Computed values

NaOs2O4 in P-1
functional: r²SCAN+rVV10
formation energy: -1.07 eV/atom

SiO2 in I41/amd
functional: MACE-MPA-0 (machine-learned potential)
energy relative to the rutile structure: 59.75 meV/atom

LiBaAs in P-6m2, at 1.5 GPa
functional: r2SCAN
calculated smallest direct gap: 0.979 eV

tetragonal CoSe in P4/nmm
functional: r2SCAN
volume: 19.3 Å³/atom
experiment: CoSe (P63/mmc): volume = 15.12 Å³/atom (diffraction)

LiRhVO4 in Imma
functional: r2SCAN
volume: 10.2 Å³/atom

Ba2PCl in R-3m
functional: r2SCAN
calculated Kane energy of the transition across the least direct gap: 0.43 eV

rutile-type IrO2, +0.8% biaxial strain in the (001) plane
functional: PBEsol
resistivity times mean free path, ρλ (along c): 15.72 10⁻¹⁶ Ω m²
energy relative to the unstrained cell: 1.960 meV/atom
mean in-plane stress, positive in tension: 3.649 GPa

ZrNi5 in P6/mmm
functional: r2SCAN
largest atomic moment: 0.43 μB
magnetisation: 0.24 T
size of the spin polarisation at Fermi level: 49 %
lead of parallel spins over the best other order: 16.6 meV per magnetic atom